Computed values

Calculations on intermetallic Ag$_{3}$Pt (space group Pm-3m) with PBEsol yield a mean linear thermal expansivity at 300 K of 13.29 ppm/K, a thermodynamic Grüneisen parameter γ$_{th}$ at 300 K of 2.423, a constant-pressure heat capacity at 300 K of 100.40 J/(mol K) and a S(298.15 K) of 160.56 J/(mol K). With PET-OMAD-S (machine-learned potential), we obtain for elemental silicon (Si) (under 6 GPa) a mean linear thermal expansivity at 300 K of -0.352 ppm/K, a thermodynamic Grüneisen parameter γ$_{th}$ at 300 K of -0.069, a constant-pressure heat capacity at 300 K of 19.56 J/(mol K) and a S(298.15 K) of 20.04 J/(mol K). Measurements on Si (Fd-3m) at ambient pressure find a linear thermal expansion coefficient of 2.6 10⁻⁶/K (300 K), a Grüneisen parameter of 0.46 (thermal Grüneisen parameter) and a standard entropy of 18.7 J/(mol K) (298.2 K, heat capacity integration). Measurements on Si (cubic, Fd-3m) at ambient pressure find a heat capacity of 20 J/(mol K) (single crystal). Calculations on metallic silver (Ag) (under 9 GPa) with PBE yield a mean linear thermal expansivity at 300 K of 13.10 ppm/K, a thermodynamic Grüneisen parameter γ$_{th}$ at 300 K of 2.255, a constant-pressure heat capacity at 300 K of 24.95 J/(mol K) and a S(298.15 K) of 39.65 J/(mol K). Measurements on Ag (Fm-3m) at ambient pressure find a linear thermal expansion coefficient of 19.2 10⁻⁶/K (298 K), a Grüneisen parameter of 2.4 (300 K, nominal value) and a heat capacity of 6 cal/(mol K) (293 K, Cp). Measurements on Ag (native silver, Fm-3m) at ambient pressure find a standard entropy of 42.55 J/(mol K) (298 K). With LDA, we obtain for rock-salt lithium iodide (LiI) a mean linear thermal expansivity at 300 K of 41.74 ppm/K, a thermodynamic Grüneisen parameter γ$_{th}$ at 300 K of 2.010, a constant-pressure heat capacity at 300 K of 51.18 J/(mol K) and a S(298.15 K) of 80.26 J/(mol K). In the lab, it shows a linear thermal expansion coefficient of 59.4 10⁻⁶/K (300 K), a Grüneisen parameter of 2.19 (NaCl structure, from thermal data), a heat capacity of 50 J/(mol K) (298 K) and a standard entropy of 85.7 J/(mol K) (298 K). Calculations on intermetallic PtAu (space group P4/mmm) with PBEsol yield a mean linear thermal expansivity at 300 K of 10.58 ppm/K, a thermodynamic Grüneisen parameter γ$_{th}$ at 300 K of 2.781, a constant-pressure heat capacity at 300 K of 51.16 J/(mol K) and a S(298.15 K) of 87.42 J/(mol K). Calculations on intermetallic HfOs (space group Pm-3m) with PBEsol yield a mean linear thermal expansivity at 300 K of 5.547 ppm/K, a thermodynamic Grüneisen parameter γ$_{th}$ at 300 K of 1.710, a constant-pressure heat capacity at 300 K of 48.44 J/(mol K) and a S(298.15 K) of 70.40 J/(mol K). With PBEsol, we obtain for TiSiRu$_{2}$ (space group P4/mmm) a mean linear thermal expansivity at 300 K of 6.963 ppm/K, a thermodynamic Grüneisen parameter γ$_{th}$ at 300 K of 1.952, a constant-pressure heat capacity at 300 K of 89.96 J/(mol K) and a S(298.15 K) of 96.20 J/(mol K). Calculations on zinc monoselenide (ZnSe) with PET-OMAD-S (machine-learned potential) yield a mean linear thermal expansivity at 300 K of 6.999 ppm/K, a thermodynamic Grüneisen parameter γ$_{th}$ at 300 K of 0.748, a constant-pressure heat capacity at 300 K of 47.54 J/(mol K) and a S(298.15 K) of 72.46 J/(mol K). In the lab, ZnSe (F-43m) shows a linear thermal expansion coefficient of 7.1 10⁻⁶/K (sphalerite), a Grüneisen parameter of 0.75 (high-temperature value, thermal expansion), a heat capacity of 49 J/(mol K) (300 K) and a standard entropy of 16.8 cal/(mol K) (298 K).